LaNi$_2$P$_2$ in #139 by r²SCAN -> volume per atom 16.0 Å^3/atom; vs observed: volume = 15.47 Å³/atom (diffraction)
Th2PaPuSe4 in P2/m by r²SCAN+rVV10 -> volume per atom 25.2 Å^3/atom
H3SBr in R3m, +3% uniaxial strain along [1-100] by r²SCAN+D3(BJ) -> volume per atom 15.0 Å^3/atom
bromine in #12, under an applied pressure of 6 GPa by HSE06+D3(BJ) -> volume per atom 25.3 Å^3/atom; vs observed: Br (Cmce) at ambient pressure: volume = 32.57 Å³/atom (123 K, diffraction)
CoOSc$_2$ in #166, -3% uniaxial deformation along [0001] by r²SCAN+rVV10 -> volume per atom 13.2 Å^3/atom
As$_6$Be$_3$Ge$_2$Si in #43 by r²SCAN -> volume per atom 19.5 Å^3/atom
MnCo2Al in Fm-3m by GGA-PBEsol -> volume per atom 11.1 Å^3/atom
Ag3Bi8S13 in C2/m by r²SCAN+rVV10 -> volume per atom 24.0 Å^3/atom
S$_4$Zn$_2$Zr in #8 by r²SCAN+rVV10 -> volume per atom 20.6 Å^3/atom
Ni2Ga2Sn in P-3m1 by r²SCAN+rVV10 -> volume per atom 15.0 Å^3/atom
B$_{12}$Li$_{11}$Mn$_{12}$O$_{36}$ in #1 by r²SCAN+U -> volume per atom 10.2 Å^3/atom
CaB2Te4 in I4/m by r²SCAN -> volume per atom 28.5 Å^3/atom
MoSSe in Pnnm by r²SCAN+D3(BJ) -> volume per atom 19.2 Å^3/atom
B2 nickel beryllide by r²SCAN -> volume per atom 8.7 Å^3/atom
Y5Ti3N8 in R-3m, +0.8% uniaxial strain along [1-100] by PET-OMat-S (machine-learned potential) -> volume per atom 12.6 Å^3/atom
F$_{13}$Hf$_2$Li$_5$ in #12 by r²SCAN -> volume per atom 11.3 Å^3/atom
HfIr$_2$Li$_2$Sn$_2$Ti in #115 by r²SCAN -> volume per atom 16.0 Å^3/atom
delta-AuSn in P63/mmc by HSE -> volume per atom 23.0 Å^3/atom; vs observed: volume = 22.35 Å³/atom (diffraction)
Pd$_6$Y$_5$ in #65 by r²SCAN -> volume per atom 21.9 Å^3/atom
PbCdSn2Se4 in P2/m, -1.5% uniaxial strain along [100] by GGA-PBEsol -> volume per atom 25.8 Å^3/atom
antimony arsenide in #53 by r²SCAN+rVV10 -> volume per atom 27.4 Å^3/atom; vs observed: SbAs (R-3m): volume = 25.35 Å³/atom (diffraction)
Pt5AgP in P4/mmm by MS1 -> volume per atom 15.1 Å^3/atom
C$_6$H$_4$BClF$_3$AsO$_2$ in #15 by rVV10 -> volume per atom 13.3 Å^3/atom
Hf3Ti2Ga3 in P63/mcm by r²SCAN -> volume per atom 18.1 Å^3/atom